Simulation summary

stishovite (silicon dioxide) [P42/mnm] | PBEsol (remark: without LO-TO splitting) | highest Γ-point phonon frequency 926 cm⁻¹; vs experiment: highest zone-centre phonon 966.2 cm⁻¹ (Raman)
hcp Re [P63/mmc], at 2 GPa | PET-OMAD-S (machine-learned potential) (remark: without LO-TO splitting) | highest Γ-point phonon frequency 152 cm⁻¹